{"compound": "orthorhombic In3La2Zn3", "space_group": "No. 47", "method": "r²SCAN", "energy above hull [meV/atom]": 200, "cohesive energy [eV/atom]": 2.78, "states at Fermi level [per eV per atom]": 0.51, "unenhanced Sommerfeld coefficient [mJ/(mol K²)]": 9.68, "density [g/cm³]": 6.92}
{"compound": "tetragonal CoMoV2", "space_group": "No. 123", "method": "r²SCAN", "energy above hull [meV/atom]": 40, "cohesive energy [eV/atom]": 5.03, "states at Fermi level [per eV per atom]": 0.66, "unenhanced Sommerfeld coefficient [mJ/(mol K²)]": 6.20, "density [g/cm³]": 8.10}
{"compound": "orthorhombic ordered YAs0.75P0.25", "space_group": "No. 65", "method": "r²SCAN", "energy above hull [meV/atom]": 4, "cohesive energy [eV/atom]": 5.39, "states at Fermi level [per eV per atom]": 0.07, "unenhanced Sommerfeld coefficient [mJ/(mol K²)]": 0.36, "density [g/cm³]": 5.23}
{"compound": "LaNiPt4", "space_group": "P6/mmm", "method": "r²SCAN", "energy above hull [meV/atom]": 0.0, "cohesive energy [eV/atom]": 5.99, "states at Fermi level [per eV per atom]": 0.66, "unenhanced Sommerfeld coefficient [mJ/(mol K²)]": 9.30, "density [g/cm³]": 15.25, "cohesive energy with spin-orbit coupling [eV/atom]": 5.61}
{"compound": "cubic Lu2Mn2O7", "space_group": "No. 227", "method": "r2SCAN+U", "vibrational entropy (50 K) [J/(mol K)]": 15, "vibrational entropy (100 K) [J/(mol K)]": 50, "vibrational entropy (200 K) [J/(mol K)]": 129, "vibrational entropy (298 K) [J/(mol K)]": 200, "vibrational entropy (600 K) [J/(mol K)]": 363, "vibrational entropy (1000 K) [J/(mol K)]": 496}
{"compound": "In2BiP", "space_group": "I-42d", "method": "r2SCAN+rVV10", "energy above hull [meV/atom]": 37, "cohesive energy [eV/atom]": 3.01, "states at Fermi level [per eV per atom]": 0.002, "unenhanced Sommerfeld coefficient [mJ/(mol K²)]": 0.020, "density [g/cm³]": 6.29, "formation energy with spin-orbit coupling [eV/atom]": -0.148}
{"compound": "tetragonal Ag2Ta6TiV3", "space_group": "No. 107", "method": "PBEsol+DMFT", "electronic heat capacity coefficient γ [mJ/(mol K²)]": 41.12}
{"compound": "orthorhombic-I ZrO2", "space_group": "Pbca", "expt.": "bulk modulus 220 GPa (orthorhombic-I, powder, isothermal, high-pressure phase, extrapolated to zero pressure, K' assumed 5, diamond anvil cell XRD); ZrO2 (phase not stated): linear thermal expansion coefficient 7.7 10⁻⁶/K, heat capacity 55.8 J/(mol K) (298 K)", "method": "first-order quasi-harmonic phonons in HSE06 (with r2SCAN's k-mesh correction)", "mean linear thermal expansion at 300 K by HSE06 [10⁻⁶/K]": 5.5, "mean linear thermal expansion from 300 to 1000 K by HSE06 [10⁻⁶/K]": 6.7, "mean Grüneisen parameter at 300 K by HSE06": 1.37, "thermal pressure coefficient at 300 K by HSE06 [MPa/K]": 3.62, "Reuss bulk modulus at 300 K by HSE06 [GPa]": 216.8, "heat capacity at constant pressure at 300 K by HSE06 [J/(mol K)]": 56.7}
{"compound": "tetragonal Co2Ta2Zn", "space_group": "No. 127", "method": "r²SCAN", "energy above hull [meV/atom]": 107, "cohesive energy [eV/atom]": 5.46, "states at Fermi level [per eV per atom]": 0.35, "unenhanced Sommerfeld coefficient [mJ/(mol K²)]": 4.15, "density [g/cm³]": 12.74, "formation energy with spin-orbit coupling [eV/atom]": -0.096}
{"compound": "MnGa2S4", "space_group": "C2/c", "method": "r²SCAN", "isochoric heat capacity (50 K) [J/(mol K)]": 41.3, "isochoric heat capacity (100 K) [J/(mol K)]": 90.3, "isochoric heat capacity (200 K) [J/(mol K)]": 140.0, "isochoric heat capacity (298 K) [J/(mol K)]": 156.8, "isochoric heat capacity (600 K) [J/(mol K)]": 170.1, "isochoric heat capacity (1000 K) [J/(mol K)]": 172.9}
{"compound": "orthorhombic CdCu2S2Se2V", "space_group": "No. 42", "method": "PBEsol+DMFT", "electronic heat capacity coefficient γ [mJ/(mol K²)]": 40.120}
{"compound": "rhombohedral As8Hf3Sc5", "space_group": "No. 166", "method": "r²SCAN", "energy above hull [meV/atom]": 2, "cohesive energy [eV/atom]": 5.33, "states at Fermi level [per eV per atom]": 0.32, "unenhanced Sommerfeld coefficient [mJ/(mol K²)]": 12.0, "density [g/cm³]": 7.02, "formation energy with spin-orbit coupling [eV/atom]": -1.441}
{"compound": "alpha-magnesium sulfate (MgSO4)", "expt.": "linear thermal expansion coefficient 12.5 10⁻⁶/K (300 K, neutron powder diffraction); MgSO4 (orthorhombic): standard entropy 91.6 J/(mol K) (298 K); MgSO4 (phase not stated): heat capacity 96.5 J/(mol K) (298 K)", "method": "PET-OMAD-S (machine-learned potential)", "mean linear thermal expansion coefficient at 300 K [10⁻⁶/K]": 13.52, "mean Grüneisen parameter at 300 K": 1.090, "heat capacity at constant pressure at 300 K [J/(mol K)]": 97.80, "entropy at 298.15 K [J/(mol K)]": 90.36}
{"compound": "tetragonal MnZr8", "space_group": "No. 139", "method": "r²SCAN", "energy above hull [meV/atom]": 92, "cohesive energy [eV/atom]": 5.35, "states at Fermi level [per eV per atom]": 1.27, "unenhanced Sommerfeld coefficient [mJ/(mol K²)]": 27.00, "density [g/cm³]": 6.43}
{"compound": "tetragonal CsFeSb", "space_group": "No. 129", "method": "PBEsol+DMFT", "electronic heat capacity coefficient γ [mJ/(mol K²)]": 22.434}
{"compound": "tetragonal BaCa2PtY", "space_group": "No. 123", "method": "r²SCAN", "energy above hull [meV/atom]": 78, "cohesive energy [eV/atom]": 3.68, "states at Fermi level [per eV per atom]": 0.70, "unenhanced Sommerfeld coefficient [mJ/(mol K²)]": 8.30, "density [g/cm³]": 4.49, "formation energy with spin-orbit coupling [eV/atom]": -0.464}
{"compound": "orthorhombic FeIrZn", "space_group": "No. 63", "method": "r²SCAN", "energy above hull [meV/atom]": 61, "cohesive energy [eV/atom]": 4.60, "states at Fermi level [per eV per atom]": 0.46, "unenhanced Sommerfeld coefficient [mJ/(mol K²)]": 3.27, "density [g/cm³]": 13.06, "formation energy with spin-orbit coupling [eV/atom]": -0.175}
{"compound": "Y3UN4", "space_group": "I4/mmm", "method": "r²SCAN", "energy above hull [meV/atom]": 16, "cohesive energy [eV/atom]": 6.48, "states at Fermi level [per eV per atom]": 0.29, "unenhanced Sommerfeld coefficient [mJ/(mol K²)]": 5.44, "density [g/cm³]": 7.94, "formation energy with spin-orbit coupling [eV/atom]": -1.866}
{"compound": "orthorhombic Ni2Rh3Ru", "space_group": "No. 70", "method": "r²SCAN", "energy above hull [meV/atom]": 66, "cohesive energy [eV/atom]": 5.26, "states at Fermi level [per eV per atom]": 1.16, "unenhanced Sommerfeld coefficient [mJ/(mol K²)]": 16.44, "density [g/cm³]": 11.44}
{"compound": "glassy (La2O3)0.301(HfO2)0.496(Al2O3)0.203", "method": "r2SCAN+rVV10", "remark": "a learned potential made the glass", "vibrational entropy at 300 K [k_B per atom]": 2.54, "zero-point energy [meV/atom]": 66.3}
{"compound": "monoclinic Ca12F20Se3", "space_group": "No. 5", "method": "a learned potential, harmonic, at constant volume, without any electrons' part, on a structure that the potential relaxed and DFT didn't", "harmonic heat capacity at 298 K by a learned potential [J/(mol K)]": 770}
{"compound": "tetragonal ordered FeGa0.2Al0.8", "space_group": "No. 123", "method": "PBEsol+DMFT", "electronic heat capacity coefficient γ [mJ/(mol K²)]": 11.270}
{"compound": "orthorhombic MnNiSnTe3", "space_group": "No. 63", "method": "r2SCAN+rVV10", "energy above hull [meV/atom]": 93, "cohesive energy [eV/atom]": 3.50, "states at Fermi level [per eV per atom]": 0.35, "unenhanced Sommerfeld coefficient [mJ/(mol K²)]": 4.92, "density [g/cm³]": 6.94, "formation energy with spin-orbit coupling [eV/atom]": -0.274}
{"compound": "MgHgTe2", "space_group": "P3m1", "method": "r2SCAN+rVV10", "isochoric heat capacity (50 K) [J/(mol K)]": 49.6, "isochoric heat capacity (100 K) [J/(mol K)]": 75.2, "isochoric heat capacity (200 K) [J/(mol K)]": 91.6, "isochoric heat capacity (298 K) [J/(mol K)]": 96.0, "isochoric heat capacity (600 K) [J/(mol K)]": 98.8, "isochoric heat capacity (1000 K) [J/(mol K)]": 99.6}
{"compound": "tetragonal Mo2ReW", "space_group": "No. 123", "method": "PBEsol+DMFT", "electronic heat capacity coefficient γ [mJ/(mol K²)]": 8.468}
{"compound": "orthorhombic GaLaOS2", "space_group": "No. 57", "method": "r²SCAN", "isochoric heat capacity (50 K) [J/(mol K)]": 26.0, "isochoric heat capacity (100 K) [J/(mol K)]": 60.0, "isochoric heat capacity (200 K) [J/(mol K)]": 94.5, "isochoric heat capacity (298 K) [J/(mol K)]": 108.0, "isochoric heat capacity (600 K) [J/(mol K)]": 120.0, "isochoric heat capacity (1000 K) [J/(mol K)]": 123.0}
{"compound": "CuHg2InSe4", "space_group": "Cm", "system": "temperature: 300", "method": "PET-MAD, anharmonic (SCPH), at 300 K, on a structure that the potential relaxed and DFT didn't", "volume at 300 K by SCPH in a learned potential [Å³ per atom]": 27.21, "vibrational entropy at 300 K by SCPH in a learned potential [J/(mol K)]": 360.8}
{"compound": "RuPd4", "space_group": "I4/m", "method": "r²SCAN", "energy above hull [meV/atom]": 114, "cohesive energy [eV/atom]": 4.43, "states at Fermi level [per eV per atom]": 1.04, "unenhanced Sommerfeld coefficient [mJ/(mol K²)]": 12.25, "density [g/cm³]": 11.78}
{"compound": "FeCo3", "space_group": "P4/mmm", "method": "r²SCAN", "energy above hull [meV/atom]": 110, "cohesive energy [eV/atom]": 4.71, "states at Fermi level [per eV per atom]": 0.62, "unenhanced Sommerfeld coefficient [mJ/(mol K²)]": 5.84, "density [g/cm³]": 8.71}
{"compound": "monoclinic CCa2Mn2Si2", "space_group": "No. 12", "method": "r²SCAN", "energy above hull [meV/atom]": 70, "cohesive energy [eV/atom]": 4.32, "states at Fermi level [per eV per atom]": 0.19, "unenhanced Sommerfeld coefficient [mJ/(mol K²)]": 3.15, "density [g/cm³]": 3.57}
{"compound": "Ba5Zn2", "space_group": "C2/c", "method": "r²SCAN", "energy above hull [meV/atom]": 41, "cohesive energy [eV/atom]": 1.96, "states at Fermi level [per eV per atom]": 0.90, "unenhanced Sommerfeld coefficient [mJ/(mol K²)]": 14.84, "density [g/cm³]": 4.05}
{"compound": "Ba3Ga2NbO9", "space_group": "P-3m1", "method": "r²SCAN", "energy above hull [meV/atom]": 68, "cohesive energy [eV/atom]": 5.59, "states at Fermi level [per eV per atom]": 0.21, "unenhanced Sommerfeld coefficient [mJ/(mol K²)]": 7.5, "density [g/cm³]": 6.69}